Simulation summary

r²SCAN+rVV10 gives La3MoAs5 (space group P21/c) a volume of 25.9 Å³ per atom. PBEsol gives Pd7Pb (space group Fm-3m) a volume of 15.5 Å³ per atom. PBEsol predicts that delafossite AgAlO2 (space group R-3m) (-1.6% biaxial strain in the (0001) plane) has a volume of 10.7 Å³ per atom. In the lab, unstrained AgAlO2 (P63/mmc) shows a volume of 11.09 Å³/atom (diffraction). PBEsol gives Na2HgS2 (space group I4/mmm) a volume of 25.6 Å³ per atom. r²SCAN gives MgCuSi (space group C2/m) a volume of 15.3 Å³ per atom. PBEsol gives Sc3Co4Sn (space group R-3m) a volume of 14.4 Å³ per atom. rVV10 predicts that PdNO2Cl6 (space group Cmmm) (at 1.5 GPa) has a volume of 20.5 Å³ per atom. vdW-DF2 predicts that Sc3InO (space group Pm-3m) has a volume of 18.7 Å³ per atom.